Task: give the experimental result for SmMgGa (P-62m, Z = 3, diffraction).
Answer: unit cell volume 210.8 Å³

Q: What unit cell volume has been measured for MnGePd (P-62m, Z = 3, diffraction)?
A: 136.5 Å³.

Q: What unit cell volume has been measured for TlNi2Se2 (I4/mmm, Z = 2, diffraction)?
A: 200.4 Å³.

Q: What unit cell volume has been measured for Cr2N (hexagonal close-packed, N superlattice, P-31m, 9 atoms per cell, Cr-rich end of homogeneity range)?
A: 87.05 Å³.

Task: give the experimental result for PrV2IO9 (Pbcm, 52 atoms per cell, 100 K, diffraction).
Answer: unit cell volume 731.6 Å³

Q: What unit cell volume has been measured for H13C6N2Cl (Cmc21, 88 atoms per cell, 295 K, diffraction)?
A: 759.3 Å³.

Task: give the experimental result for C5H2Br2N (P-1, 40 atoms per cell, 110 K, diffraction).
Answer: unit cell volume 619.4 Å³

Task: give the experimental result for AlCuYb (τ7, ZrNiAl type, P-62m, 9 atoms per cell).
Answer: unit cell volume 165.7 Å³